Computed values

[r2SCAN, with polar phonons by Feynman's polaron] Na2CdS2 in P-3m1: Fröhlich polaron mass for electrons = 0.288 m_e
[PET-OMAD-S+D3(BJ) (machine-learned potential)] rhombohedral ordered In0.5Ga0.5S in R3m: C44 = 15.89 GPa, isotropic Poisson ratio (VRH) = 0.265
[DFT (r2SCAN)] cubic ThRuTe in F-43m: density = 10.26 g/cm3, ΔE vs. competing phases = 95 meV atom⁻¹, E_coh = 5.68 eV atom⁻¹
[PBEsol+DMFT at 600 K with a fixed double counting] hexagonal Mn3Cu3SiAs2 in P-62m, double counting: fixed, kelvin: 600: proportion of states on the magnetic ions at the poorer edge of the DMFT band gap, defined as 0 if the gap is absent or set by a broad band = 0.0 %
[DFT (r2SCAN)] trigonal NbAlN2 in P3m1: density = 5.130 g/cm3, mean nearest-neighbor separation = 1.943 angstrom, cell parameter a = 3.145 angstrom, c = 5.588 angstrom, avg. NN distance at the Nb site (4 neighbors) = 2.084 angstrom
[DFT (PBEsol)] c-BN, +3% biaxial strain in the (001) plane: density = 3.356 g/cm3, mean nearest-neighbor separation = 1.586 angstrom, min. B–1NN distance = 1.586 angstrom, first-shell B bond distance (max.) = 1.586 angstrom, strain component in the direction normal to (001) = -1.401 % [experiment: unstrained BN (zincblende, F-43m): density 3.45 g/cm³ (298 K)]
[DFT (r2SCAN)] hexagonal HfAuGa in P-6m2: density = 13.60 g/cm3, E_coh = 4.78 eV atom⁻¹, total density of states (TDOS) at EF = 0.29 per eV per atom
[DFT (r2SCAN)] tetragonal CaThH4 in P4/mmm: volume per atom = 13.3 Å³/atom
[DFT (r2SCAN)] CaAuN in P42/mmc: volume per atom = 17.6 Å³/atom
[DFT (r2SCAN)] rhombohedral HgSiF6 in R-3: density = 5.71 g/cm3, ΔE vs. competing phases = -21 meV atom⁻¹, E_coh = 4.04 eV atom⁻¹
[hybrid DFT (HSE06)] AuCl in I41/amd: calculated energy gap = 2.29 eV
[DFT (PBEsol)] rhombohedral Ba3Ho4O9 in R3: density = 7.68 g/cm3
[PBE+D3(BJ)] white tin (Sn), +1% biaxial strain in the (001) plane: volume per atom = 27.5 Å³/atom [experiment: unstrained Sn (I41/amd): volume 27.05 Å³/atom (diffraction)]
[DFT (PBE)] monoclinic HfMo4Si3 in C2/m: density = 8.88 g/cm3, ΔE vs. competing phases = 41 meV atom⁻¹, E_coh = 6.15 eV atom⁻¹, total density of states (TDOS) at EF = 0.62 per eV per atom
[DFT (PBE)] AlSb, (110) surface slab, about 9 Å thick, with As for the outermost Sb: CBM depth below vacuum = 4.08 eV
[r2SCAN+rVV10] tetragonal PdBi2: magnetization M = 0.00 μ_B/atom
[r2SCAN+rVV10] rhombohedral RbK4Bi2 in R-3m: volume per atom = 44.2 Å³/atom
[GW (G0W0 from PBE)] monoclinic Na2Sb2TeSe3 in Pm: calculated direct band gap = 1.497 eV
[DFT (r2SCAN)] cubic Ti3Cd in Pm-3m: calculated energy gap = 0.00 eV
[DFT (r2SCAN)] monoclinic LiCaCrN3 in Cc: density = 3.07 g/cm3, ΔE vs. competing phases = 92 meV atom⁻¹, E_coh = 4.41 eV atom⁻¹
[DFT (r2SCAN)] orthorhombic NiPd2Te2 in Ibam: bulk modulus B0 = 96 GPa
[DFT (r2SCAN)] NaLaAsI in P4/mmm: GH = 25.75 GPa, Young's modulus (Voigt–Reuss–Hill average) = 64.50 GPa, C11 = 95.86 GPa, C12 = 44.81 GPa
[r2SCAN+U fit to orders, Monte Carlo] Cs3CoFe3O8 in P1, transition: Curie: Curie temperature from energy mapping = 1143 K
[r2SCAN+U] rhombohedral Cs4CdNi3F12 in R-3m: calculated smallest direct band-gap energy Eg,dir = 4.89 eV